[r²SCAN+rVV10] BaNb2O6(010)/La2Hf2O7(110) interface: work of separation = 1.39 J/m², shortest distance across = 1.98 Å, interface dipole = 0.995 eV
[r2SCAN] tetragonal Al4 Cr1 (space group I4/m): mean Bader charge (Cr) = -0.27 e, mean Bader charge (Al) = 0.07 e
[r²SCAN + SOC] gray arsenic (remark: The undoped crystal's own electrons and holes change the coefficient by 10 μV/K or more up to 10²⁰ per cm³ at 300 K, up to 10²¹ at 600 K and up to 10²¹ at 900 K, and the second set's often at heavier doping and lower temperature too. Those values hang on the overlap, and on giving electrons and holes the same relaxation time. r2SCAN can close a real gap. HSE06 gives these bands no gap): undoped Seebeck coefficient (300 K) = 12 μV/K, undoped Seebeck coefficient (600 K) = 18 μV/K, undoped Seebeck coefficient (900 K) = 17 μV/K
[r²SCAN+U+rVV10] triclinic Br4 Cu1 K1 Tl1 (space group P-1): Curie Weiss temperature = -119 K
[r2SCAN] CrFe2Ni6 (space group Fmmm): field gradient Vzz (Cr) = -0.30 ×10²¹ V/m², field gradient's asymmetry (Cr) = 0.75, quadrupole coupling size (Cr) = 1.07 MHz, highest NQR line (Cr) = 0.584 MHz, field gradient Vzz (Fe) = 1.43 ×10²¹ V/m², field gradient's asymmetry (Fe) = 0.51
[r2SCAN] LaAgZnIn (space group F-43m): interband ε2 (0.5 eV) = 8.3, interband ε2 (0.75 eV) = 11, interband ε2 (1 eV) = 30, interband ε2 (1.25 eV) = 32, interband ε2 (1.5 eV) = 37, interband ε2 (2 eV) = 16
[r2SCAN] Ga2GeO4 (space group Ama2), neutral Ga vacancy, Ga-rich: unrelaxed formation energy = 9.46 eV
[r2SCAN] VCo2Ir (space group P4/mmm): site moments (V) = -0.99 μB, site moments (Co) = 1.40 μB, site moments (Ir) = 0.23 μB
[r2SCAN] monoclinic La2 O5 Se2 Ti2 (space group C2/m): field gradient Vzz (La) = 7.98 ×10²¹ V/m², field gradient's asymmetry (La) = 0.07, quadrupole coupling size (La) = 39.7 MHz, highest NQR line (La) = 8.51 MHz, field gradient Vzz (Ti) = 2.99 ×10²¹ V/m², field gradient's asymmetry (Ti) = 0.29
[PBEsol] tetragonal As2 Cu1 U1 (space group P4/nmm), (001)-plane biaxial strain: +1.5%, cell clamped out of plane: net moment = 0.5 μB/atom; vs measured: unstrained As2 Cu1 U1 (P4/nmm): saturation moment per atom 0.3175 μB (single crystal, magnetisation)
[r2SCAN] triclinic La2 Mg1 O12 Sr2 Ti3 (space group P1): distance to the next valence band = 0.07 eV
[r2SCAN] Mg2Rh4Si3 (space group Cmce): states at the Fermi level = 0.40 per eV per atom
[r2SCAN] MnGeO (space group P1) (remark: has imaginary modes; without LO-TO splitting): top optical phonon = 482 cm-1
[r2SCAN] hexagonal Ge1 Pd1 Sc1 (space group P-62m) (remark: metallic, and in good metals electrons carry most of the heat): electronic thermal conductivity by Wiedemann Franz at 300 K = 15 W/(m K), bulk over shear modulus = 2.20, longitudinal sound speed = 5.40 km/s, transverse sound speed = 2.87 km/s, mean sound speed = 3.21 km/s, Debye temperature = 371 K, minimum lattice thermal conductivity = 0.93 W/(m K)
[HSE06] Ba3CaRu2Se9 (space group P-3m1): density of states within about 0.4 eV of the Fermi level = 0.560 states/eV per atom
[PET-OMat-S+D3(BJ) (machine-learned potential)] Ga5Al3Se5S3 (space group P3m1), at 6 GPa: volume = 21 Å³/atom